Computed values

When SrPt3P in P4mm is calculated with DFT-PBEsol, the basal-plane resistivity scaling figure of merit (ρ0λ) is 14.22 10⁻¹⁶ Ω m², the out-of-plane (c-axis) ρλ product is 9.696 10⁻¹⁶ Ω m², the VRH Poisson's ratio is 0.333, the polycrystalline longitudinal elastic wave velocity vl is 4.160 km s⁻¹, the transverse wave speed cT in a polycrystalline solid is 2.082 km s⁻¹ and the Debye temperature from elastic wave velocities is 265.6 K. Experimentally, SrPt3P (tetragonal distorted antiperovskite (antipolar), P4/nmm) has a Debye temperature of 190 K (ceramic, calorimetric, specific heat in 9 T field). We ran DFT-PBEsol on V₃Ta₂Ge in R3̄m and found that its basal-plane resistivity scaling figure of merit (ρ0λ) is 11.61 10⁻¹⁶ Ω m², its out-of-plane (c-axis) ρλ product is 11.66 10⁻¹⁶ Ω m², its VRH Poisson's ratio is 0.327, its polycrystalline longitudinal elastic wave velocity vl is 5.316 km s⁻¹, its transverse wave speed cT in a polycrystalline solid is 2.697 km s⁻¹ and its Debye temperature from elastic wave velocities is 367.9 K. We ran DFT-PBEsol on ordered Ti₀.₇₅Zr₀.₂₅ in P6̄m2 (on the lattice of Sc3Zr) and found that its basal-plane resistivity scaling figure of merit (ρ0λ) is 13.45 10⁻¹⁶ Ω m² and its out-of-plane (c-axis) ρλ product is 27.84 10⁻¹⁶ Ω m². When CaCdLaAg in P4mm is calculated with DFT-r2SCAN, the basal-plane resistivity scaling figure of merit (ρ0λ) is 13.44 10⁻¹⁶ Ω m² and the out-of-plane (c-axis) ρλ product is 32.41 10⁻¹⁶ Ω m².